DFT results

Crystal & Space group & Case & Method & Mean atomic volume [Å³/atom] & lab value \\
\hline
platinum (Pt) & I4/mmm & - & r2SCAN & 16.3 & Pt (Fm-3m): volume 15.09 Å³/atom (diffraction) \\
hexagonal perovskite Ba$_{5}$Ta$_{4}$O$_{15}$ & - & uniaxially strained by -0.8% along [1$\bar{1}$00] & HSE06 & 14.3 & unstrained Ba5Ta4O15 (P-3m1): volume 14.29 Å³/atom (298 K, diffraction) \\
Au2 Ca1 Ge2 & I4/mmm & - & r2SCAN & 20.8 & volume 20.08 Å³/atom (diffraction) \\
Li2 Te4 Th1 Zn1 & P2/m & - & r²SCAN+SOC & 28.5 & - \\
ScGe2SbSe5 & Cm & - & r2SCAN & 25.4 & - \\
Y2Mo2O7 & I41/a & - & r²SCAN+U & 12.4 & Y2Mo2O7 (Fd-3m): volume 12.17 Å³/atom (diffraction) \\
N4 Y5 & P$\bar{3}$m1 & - & r2SCAN & 16.8 & - \\
Bi1 Se6 Si2 & P$\bar{1}$ & - & r²SCAN+rVV10 & 30.6 & - \\
Al3 Ru2 & I4/mmm & - & HSEsol & 13.2 & - \\
Be3 O4 Sr1 & P$\bar{6}$2c & - & r2SCAN & 10.2 & volume 10.21 Å³/atom (diffraction) \\
Ca1 Ir2 La1 & Fm$\bar{3}$m & - & r²SCAN+rVV10 & 21.1 & - \\
S2 Te1 Y2 & Immm & - & HSE06+D3 & 28.8 & - \\
Au1 Cu14 Sn1 & Amm2 & - & r2SCAN & 12.6 & - \\
Cl4 In2 Na1 Tl1 & P2/m & - & PBEsol & 29.1 & - \\
C5 Ni2 Tm4 & Pmm2 & - & r2SCAN & 13.4 & - \\
Yb2HgO4 & C2/m & - & r2SCAN & 14.2 & - \\